monoclinic Th5SiSb3 [C2/m, no. 12] was studied in r2SCAN+rVV10, where its density equals 9.77 g/cm³, its energy above competing phases equals 91 meV/atom, its cohesive energy equals 5.87 eV/atom and its states at Fermi level equals 0.74 per eV per atom. Within PBEsol0, tetragonal RbLiS [P4/nmm, no. 129] is found to have a computed smallest direct gap of 4.698 eV. tetragonal TiTaRuAl [P4mm, no. 99] was studied in PBEsol, where its volume equals 15.6 Å³ per atom. Mn2Mo2O7F2 [P2/m] was studied in r2SCAN+U, where its formation energy equals -2.15 eV per atom. Within PET-MAD-S 1.6 (machine-learned potential), NbSiC [P4/nmm] is found to have a shear modulus (Hill average) of 62.15 GPa, a Young's modulus (Hill average) of 168.8 GPa, an elastic constant C11 of 314.5 GPa, an elastic constant C12 of 169.8 GPa, an elastic constant C13 of 112.2 GPa and an elastic constant C33 of 362.1 GPa. cubic KLaTc2O6 [Fm-3m, no. 225] was studied in r2SCAN, where its computed band gap equals 1.41 eV. Within GW (G0W0@PBE), antifluorite potassium sulfide is found to have a computed smallest direct gap of 4.395 eV. trigonal lithium hexafluorosilicate [P321, no. 150] was studied in r2SCAN, quasi-harmonic to first order, where its mean linear thermal expansion at 300 K by r2SCAN equals 32.5 10⁻⁶/K, its mean Grüneisen parameter at 300 K by r2SCAN equals 1.45 and its thermal pressure coefficient at 300 K by r2SCAN equals 4.60 MPa/K. tetragonal RuCuTi2 [P4/mmm, no. 123] (on the lattice of RuCuAl2) was studied in PBEsol, where its phonon-limited resistivity at 300 K equals 35.2 μΩ cm. HoMo6S8 [R-3] was studied in PBE (remark: 4f moments left out), where its magnetic moment equals 0.00 μB per atom. Within self-consistent phonons (a learned potential corrected by PBEsol, on DFT's structure as the potential relaxed it when warm), monoclinic lead bromide [P2_1/m, no. 11] (temperature: 300) is found to have a lowest static frequency in the superlattice at 300 K by SCPH in a potential corrected to PBEsol of 16 cm⁻¹, a static frequency of the softest mode that doubles the cell at 300 K by SCPH in a potential corrected to PBEsol of 22 cm⁻¹, a static frequency of the lowest optical mode at Γ at 300 K by SCPH in a potential corrected to PBEsol of 32 cm⁻¹, an anharmonicity σ at 300 K by SCPH as relaxed by a learned potential corrected to PBEsol of 0.37, a volume at 300 K by SCPH in a potential corrected to PBEsol of 33.47 Å³ per atom and a vibrational free energy at 300 K by SCPH in a potential corrected to PBEsol of -82.9 meV per atom. Experimentally, PbBr2 (Pnma) has a volume of 30.34 Å³/atom (diffraction). monoclinic Li3SbBr6 [C2/m, no. 12] was studied in r2SCAN+rVV10, where its quadrupole coupling of ¹²¹Sb equals 0.30 mm/s. RuRh7Ga8 [Pm-3m] was studied in r2SCAN, where its density equals 10.60 g/cm³, its cohesive energy equals 4.90 eV/atom and its states at Fermi level equals 0.221 per eV per atom. cubic lanthanum chloride [Fm-3m, no. 225] was studied in r2SCAN, where its formation energy equals -2.44 eV per atom. Experimentally, LaCl3 (P63/m) has a formation enthalpy of -1071.1 kJ/mol (298.15 K). A neutral Mg-on-Ga antisite (4-fold site) in Mg2Ga3AlO8 [Cm] (28-atom cell) was studied in PBE+D3 (remark: doubtful), where its net spin moment of the cell equals 0.000 μB and its largest spin moment on one atom equals 0.000 μB. Within r2SCAN, Ag3SCl [Pm-3m] is found to have a density of 5.78 g/cm³, an energy above competing phases of 90 meV/atom and a cohesive energy of 2.82 eV/atom. Within r2SCAN, for the best-conducting or the mean polarisation, hexagonal BaAg5 [P6/mmm, no. 191] is found to have an energy of the lowest plasmon for the best-conducting or the mean polarisation of 3.36 eV. Within AMSET (r2SCAN's bands fitted to HSE06's, with spin-orbit coupling), tetragonal lead titanate (temperature: 300, bands: hse06, carriers: holes, doping: 19) is found to have a Seebeck coefficient with 10¹⁹ holes per cm³ at 300 K by AMSET of 238 μV/K, a peak power factor with holes at 300 K by AMSET of 12.4 μW/(cm K²) and a peak figure of merit with holes at 300 K for an assumed lattice of 0.28. tetragonal iodine pentafluoride [I4, no. 79] was studied in r2SCAN+rVV10, where its computed band gap equals 5.64 eV. Within optB88-vdW, the Ta_W defect in trigonal WMoSe3Te [P3m1, no. 156] (1 in 4) (remark: doubtful: the moment doesn't fit the electron count, so bands are partly filled on this k-mesh) is found to have a net spin moment of the cell of 0.601 μB and a largest spin moment on one atom of 0.118 μB. trigonal AgAu [P3m1, no. 156] was studied in PW91, where its density of states within about 0.2 eV of the Fermi level equals 0.272 states/eV per atom. Within r2SCAN, tetragonal KCu2S2 [I4/mmm, no. 139] is found to have a formation energy of -0.70 eV per atom. hexagonal Laves phase ReBe2 was studied in r2SCAN, where its density equals 11.61 g/cm³, its cohesive energy equals 5.45 eV/atom and its states at Fermi level equals 0.33 per eV per atom. In experiments on ReBe2 (P63/mmc), the density is 11.632 g/cm³ (X-ray density). cubic MnNiAlSi [F-43m, no. 216] was studied in PBEsol (remark: doubtful: it includes the strain energy of another functional's geometry), where its formation energy equals -0.45 eV per atom.